Task: estimate the r2SCAN+rVV10 result for cesium sodium telluride (CsNa₂Te₂) (space group P2₁/m, no. 11).
Answer: occupation n_5p per Cs atom 6.0, cesium 5p band centre (filled states only, Fermi level at zero) -9.67 eV, occupation n_5s per Te atom 1.8, tellurium 5s band centre (filled states only, Fermi level at zero) -10.84 eV, occupation n_5p per Te atom 5.0 and tellurium 5p band centre (filled states only, Fermi level at zero) -2.27 eV

Task: estimate the HSE result for VNb intermetallic (space group Fd3̄m, no. 227) (on the lattice of TaNb) (remark: doubtful).
Answer: lowest q = 0 optical phonon frequency ν_opt (minus sign if imaginary) 147.6 cm^-1

Task: estimate the r2SCAN+rVV10 result for lithium yttrium copper iodide (Li₂YCuI₆) (space group Pmn2₁, no. 31).
Answer: net spin moment 0.00 Bohr magnetons per atom

Task: estimate the r2SCAN with spin–orbit coupling result for HgBaSbH (space group P3m1, no. 156).
Answer: SOC-induced valence-band spin splitting 0.00 meV, spin-splitting parameter α of the valence band 0.14 eV Å, magnitude of the conduction-band spin splitting 9 meV and k-linear conduction-band spin-splitting coefficient 1.7 eV Å

Q: What does r2SCAN with spin–orbit coupling give for CB electrons in tripotassium hydrogen diselenate (space group C2/c, no. 15)?
A: The Seebeck coefficient α for a doping density of 1e+18/cm³ at 600 K is -518 μV/K, the Seebeck coefficient α for a doping density of 1e+19/cm³ at 600 K is -322 μV/K and the Seebeck coefficient α for a doping density of 1e+20/cm³ at 600 K is -144 μV/K.

Q: What does r²SCAN give for Nd₄MgRu intermetallic (space group F4̄3m, no. 216)?
A: The real part of the dielectric constant at a wavelength of 633 nm is -1.9 and the ε2 at 633 nm is 22.

Task: estimate the SG4 result for Al₃B₃As₄Sb₂ (space group P3m1, no. 156).
Answer: lowest q = 0 optical phonon frequency ν_opt (minus sign if imaginary) 34.90 cm^-1

Q: What does PET-OMAD-S (machine-learned potential) give for Ti₃NbAl₆Pt₆ intermetallic (space group Pmm2, no. 25)?
A: The formation enthalpy is -0.71 eV/atom.

Q: What does GGA-PBEsol give for Hg₃Cd₃Se₅Te (space group P3m1, no. 156) (-1.5% biaxial strain in the (10-10) plane)?
A: The lowest q = 0 optical phonon frequency ν_opt (minus sign if imaginary) is 14.63 cm^-1.

Q: What does r2SCAN with spin–orbit coupling give for pure-silica chabazite (SiO2) (space group R-3m)?
A: The SOC-induced valence-band spin splitting is 0.00 meV, the spin-splitting parameter α of the valence band is 0.00 eV Å, the magnitude of the conduction-band spin splitting is 0.00 meV and the k-linear conduction-band spin-splitting coefficient is 0.00 eV Å.

Task: estimate the r²SCAN result for 1T-zirconium disulfide (remark: without LO-TO splitting).
Answer: ω_max(Γ) 327 cm^-1
When it is measured, the highest zone-centre phonon is 334 cm⁻¹ (1T trigonal, 300 K, micro-Raman spectroscopy).

Q: What does r²SCAN give for ordered RuAl₀.₇₅In₂.₂₅ (space group P1, no. 1)?
A: The volume per atom is 21.0 Å³/atom.